At the PET-OMat-S (machine-learned potential) level, wurtzite copper monochloride shows a formation energy of -0.52 eV per atom. In the lab, CuCl (cubic, F-43m) shows a formation enthalpy of -135 kJ/mol, or -0.7 eV/atom.
According to r2SCAN, ordered RhSi0.5Ge0.5 [Pmc2_1] has a density of electronic states g(E) within roughly 0.2 eV on either side of the Fermi level of 0.346 states/eV per atom.
According to PBEsol, CGe3Ta5 [P6_3/mcm] has a volume of 14.9 Å³/atom.
According to r2SCAN+rVV10, BrGeSbSe2 [R3m] has a magnetization M of 0.00 μB per atom.
At the r2SCAN level, Gd5O9Rb3 [P3m1] shows a D_calc of 6.81 g/cm3, an energy above the convex hull of competing phases of 51 meV atom⁻¹ and an energy of cohesion of 5.88 eV per atom.
According to r2SCAN, GePdTi [P2_1/m] has a magnetization M of 0.00 μB per atom.
At the PBEsol level, α-elemental magnesium shows a volume of 22.5 Å³/atom. When it is measured, the volume is 23.24 Å³/atom (diffraction).
According to LDA, RuRhAgCu [F-43m] (on the lattice of RuRhAgAl) has a density of electronic states g(E) within roughly 0.2 eV on either side of the Fermi level of 1.712 states/eV per atom, an average Fermi velocity of 2.116 10⁵ m/s and a largest on-site spin moment of 0.000 μ_B.
At the MACE-MPA-0 (machine-learned potential) level, half-Heusler AlLiSi ((110)-plane biaxial strain: +2%) (remark: without LO-TO splitting) shows a highest phonon wavenumber at q = 0 (without LO–TO splitting) of 340 cm^-1.
At the r2SCAN level, As2CoNi4 [Pnnm] shows a D_calc of 8.31 g/cm3, an energy of cohesion of 4.21 eV per atom and a N(EF) of 0.50 per eV per atom.
At the r2SCAN+rVV10 level, Li2CdCl4 [P21/m] shows a D_calc of 2.94 g/cm3, an energy above the convex hull of competing phases of 43 meV atom⁻¹ and an energy of cohesion of 3.19 eV per atom.
According to r2SCAN, TiFe4Co5 [P4/m] has a D_calc of 7.96 g/cm3, an energy above the convex hull of competing phases of 16 meV atom⁻¹, an energy of cohesion of 4.94 eV per atom and a N(EF) of 0.36 per eV per atom.
At the r2SCAN+rVV10 level, Cl3EuK [R-3] shows a volume of 32.4 Å³/atom.
At the r2SCAN level, In4LaNi [Cmcm] shows a current spin polarization P (majority minus minority) of 0.0 %, a lowest Drude plasma frequency in any crystal direction of 3.22 eV, a plasma frequency maximized over polarization directions of 4.72 eV, an electron mean free path–resistivity product λρ_0 of 19.7 10⁻¹⁶ Ω m², a resistivity–mean free path product along the most favorable axis of 15.9 10⁻¹⁶ Ω m² and a resistivity times electron mean free path along the axis where the product is largest of 30.1 10⁻¹⁶ Ω m².
At the the Bethe-Salpeter equation (on r2SCAN's bands) level, Rb3H2(OH) [P2/m] shows a Bethe-Salpeter binding energy Eb of the first singlet exciton of 1.126 eV, a first bright exciton energy above S1 of 0.000 meV, an energy difference ΔE between the first non-dark singlet state and the lowest singlet state of 0.000 meV, a total oscillator strength of the lowest bright exciton of 1.37 per nm³, a f_osc (first bright exciton, optimal polarization) of 4.1 per nm³ and an exciton singlet–triplet splitting of 491.8 meV.
At the rev-vdW-DF2 level, hafnium tritelluride (HfTe3) [P2_1/m] (species: O2) shows an energy released on O2 uptake of 8.60 eV per molecule and a first-step gravimetric O2 capacity of 2.3 %.
According to r2SCAN, Ca3ScBN4 [C2/m] has a formation energy of -1.43 eV per atom.
According to r2SCAN, Hf2PdSb3 [P-4m2] has a rigidity modulus of 39 GPa and an E of 104 GPa.
At the PBEsol, fully quasi-harmonic level, S4Y5 [R-3m] shows a full-QHA αV/3 at room temperature (PBEsol) of 12.1 ppm/K.
According to PBE, calcium fluorotitanate (CaTiF6) [Fm-3m] has a magnetization M of 0.00 μB per atom.
At the MACE-MPA-0 (machine-learned potential) level, CuPt-type In0.5Ga0.5As (under biaxial strain of +2% in the (0001) plane, other dimensions fixed) shows a lowest optical phonon frequency at Γ (imaginary shown as negative) of 52.43 cm^-1.
According to r2SCAN, TaVO4F2 [P21] has a volume of 13.8 Å³/atom.
At the r2SCAN level, CrWF6 [Fm-3m] shows a formation energy of -2.63 eV per atom.
According to HSE06+D3, Ga2SiF6 [Fm-3m] has a theoretical electronic band gap of 5.46 eV.
At the r2SCAN+rVV10 level, Bi25Cl27O24 [Pm] (NSP calculation) shows a rigidity modulus of 19.5 GPa and an E of 48.3 GPa.
According to r2SCAN, CaCo2Ge2 [I4/mmm] has a D_calc of 6.32 g/cm3, an energy above the convex hull of competing phases of -54 meV atom⁻¹, an energy of cohesion of 4.26 eV per atom and a N(EF) of 0.33 per eV per atom.
According to r2SCAN+U, Fe2Mg2O5 [P2_1/c] has a theoretical electronic band gap of 2.13 eV.
According to r2SCAN, CaNaP [P-62m] has a formation energy of -0.97 eV per atom.
At the r2SCAN+rVV10 level, S6Ti2Zr [C2/m] (NSP calculation) shows a volume of 20.5 Å³/atom.
According to HSE06@PBE, wurtzite zinc monosulfide [P6_3mc] ((11-20)-plane biaxial strain: -1%) has a theoretical minimum direct energy gap of 3.534 eV. When unstrained ZnS (2H, P63mc) is measured, the band gap is 3.91 eV (2 K, gap at Gamma).
According to r2SCAN+rVV10, the (100) surface of ThP [Fm-3m] has a surface formation energy of 1.14 J m-2.
At the r2SCAN level, CaMg2Sb2 [P-3m1] shows a volume of 28.5 Å³/atom. Measurements on it find a volume of 28.51 Å³/atom (diffraction).